- Sr2TiNbO6 in P4/mmm, tetragonal, +1.5% biaxial strain parallel to (001): DFT-r2SCAN lowest optical phonon at the zone centre (negative if imaginary) 29.92 cm⁻¹
- (100)-oriented PdNiGe2 surface in Pmn2_1, orthorhombic, 3.5 Å thin film: DFT-PBE work function 4.80 eV
- CsSnAs in Pmn21: DFT-r2SCAN volume 37.0 Å³ per atom
- zincblende BP: PBE0@PBE computed band gap 2.59 eV; vs experimental value: band gap 2.0 eV (zinc blende)
- Ti3Fe2H2 in I4/mmm, tetragonal: DFT-r2SCAN density 5.92 g/cm³, energy above competing phases 39 meV/atom, cohesive energy 4.33 eV/atom, states at Fermi level 0.14 per eV per atom
- Fe4CrO8 in R3m, rhombohedral: r2SCAN+U largest atomic moment 3.91 μB, magnetisation 0.66 T, lead of parallel spins over the best other order -222 meV per magnetic atom
- SiC: 4H-SiC with 3 Cl and 1 Si added, in charge state +2, structure d8e025: DFT-r2SCAN energy from the start 1.20 eV
- Sr3BiFe4O12 in Pmm2, orthorhombic: r2SCAN+U (remark: the magnetic order is undecided) largest atomic moment 3.61 μB, magnetisation 0.85 T, size of the spin polarisation at Fermi level 100 %, lead of parallel spins over the best other order 2 meV per magnetic atom
- CuSe2 in Pa-3: PBEsol with the coupling to phonons Sommerfeld coefficient γ 7.46 mJ/(mol K²)
- W2Ta in P-3m1, trigonal: DFT-PBEsol volume 16.2 Å³ per atom
- tetragonal YC2 in I4/mmm, -1% uniaxial strain along [001]: DFT-r2SCAN lowest optical phonon at the zone centre (negative if imaginary) 324.3 cm⁻¹, resistivity from phonons at 300 K (in the basal plane) 18.62 μΩ cm, resistivity from phonons at 300 K (along c) 9.424 μΩ cm, electron-phonon coupling constant λ 0.572, electrons' mean free path at 300 K 7.785 nm; vs experimental value: unstrained YC2 (I4/mmm): resistivity 30 μΩ cm
- In3CrO6 in R3: r2SCAN+U density 6.65 g/cm³, energy above competing phases 42 meV/atom
- A-type Sm2O3: a learned potential, on slabs that it relaxed and DFT didn't mean surface energy of the equilibrium shape, from slabs that a learned potential relaxed and DFT didn't 1.03 J/m², share of the equilibrium shape on its main form of face, from slabs that a learned potential relaxed and DFT didn't 73 %, flatness of the equilibrium shape, from slabs that a learned potential relaxed and DFT didn't 1.14, elongation of the equilibrium shape, from slabs that a learned potential relaxed and DFT didn't 1, sphericity of the equilibrium shape, from slabs that a learned potential relaxed and DFT didn't 0.87
- Hf5Al3 in I4/mcm, tetragonal: DFT-PBEsol formation energy -0.29 eV per atom
- Eu2BeSi3 in Imm2: DFT-r2SCAN bulk modulus 73 GPa
- MgTaO(PO4)F2 in Cmce, orthorhombic: DFT-r2SCAN electronic permittivity 2.97, lowest optical vibration at Γ 34 cm⁻¹, highest vibration at Γ, with the longitudinal shift 1170 cm⁻¹, lowest polar vibration 46 cm⁻¹, static birefringence 3.95
- WTaNb2C4 in P4/mmm, tetragonal: DFT-r2SCAN bulk modulus 336 GPa
- In2AlN3 in I-4m2, tetragonal, under uniaxial strain of +1.2% in the [001] direction: DFT-PBEsol volume 13.7 Å³ per atom
- marcasite-type OsSb2: r2SCAN+rVV10 volume 21.4 Å³ per atom; vs experimental value: volume 21.24 Å³/atom (298 K, diffraction)
- RhCu2 in P-3m1: DFT-r2SCAN magnetic moment 0.00 μB per atom
- CsNa2Sb in Fm-3m, cubic: HSEsol computed least direct gap 1.46 eV, density 3.94 g/cm³, energy above competing phases 45 meV/atom
- B2 MgTl in Pm-3m: DFT-PBE volume 26.0 Å³ per atom; vs experimental value: volume 23.88 Å³/atom (diffraction)
- Nb4FeSi in P4/mcc, wavelength: 633, thickness: 200: r2SCAN, for the best-conducting or the mean polarisation (remark: above a zero of ε1 at 0.55 eV that is too damped to count) energy of the lowest plasmon for the best-conducting or the mean polarisation 21.05 eV
- LiSnBr3 in R3c: r2SCAN, of the electrons alone, at long wavelengths birefringence 0.038, refractive index 2.087